Simulation summary

AgGaSe2 (Pna21) was studied in DFT (PBE), where its computed smallest direct gap equals 0.34 eV. As measured, AgGaSe2 (Pna21) has a band gap of 1.83 eV (nanostructure, UV-vis absorption edge extrapolation).
Within DFT (r2SCAN), MgHfFe4 (#216) is found to have a largest atom-resolved magnetic moment of 2.49 Bohr magnetons, a magnetic polarization J of 1.11 T, an absolute value of the spin polarization at EF of 68 % and a magnetic energy difference ΔE = E_other − EFM (lowest-energy other order) of 44 meV per magnetic atom.
B2O3 (P32) was studied in an optimally tuned hybrid, where its computed electronic band gap equals 12.82 eV. Experimentally, B2O3 (phase not stated) has a band gap of 9.0 eV.
Within a learned potential, at 300 K with vibrations, on a structure that the potential relaxed and DFT didn't, MnZnB4 (#55) is found to have a MLIP atomic volume at 300 K with phonon contributions of 8.78 Å³/atom.